Computed values

MS-PBEl gives CrS (No. 194) (remark: not the ground state) a volume of 17 Å³/atom. Experimentally, CrS (P63/mmc) has a volume of 14.81 Å³/atom (diffraction).
r2SCAN+rVV10 predicts that KIBrF (R3m) has a V<sub>zz</sub>(K) of 1.70 ×10²¹ V/m², a η of the EFG at K of 0.00, an absolute value of eQV_zz/h at the potassium nucleus of 2.48 MHz, a highest ν<sub>NQR</sub>(K) of 1.24 MHz, a V<sub>zz</sub>(I) of 187 ×10²¹ V/m² and a η of the EFG at I of 0.00.
HSE06 gives Sr2Al3O6 (I-43m) a volume of 18 Å³/atom.
r2SCAN with HSE06 band edges predicts that antisite Ca on the Al sublattice (Ca<sub>Al</sub>) in Ca<sub>3</sub>AlN<sub>3</sub> (No. 14) (remark: further charges may be stable) has a zero-phonon transition energy for electron capture by the q = 0 defect of 2.85 eV, an E<sub>rel</sub> (e⁻ capture at q = 0) of 0.55 eV, an average phonon energy for electron capture in charge state 0 of 52 meV, a lower-bound estimate of the Huang–Rhys parameter S for electron trapping in charge state 0 of 10.5, a classical nonradiative multiphonon (NMP) barrier for electron capture in charge state 0 of 2.40 eV and an E<sub>em</sub> (radiative e⁻ capture, initial charge 0) of 2.30 eV.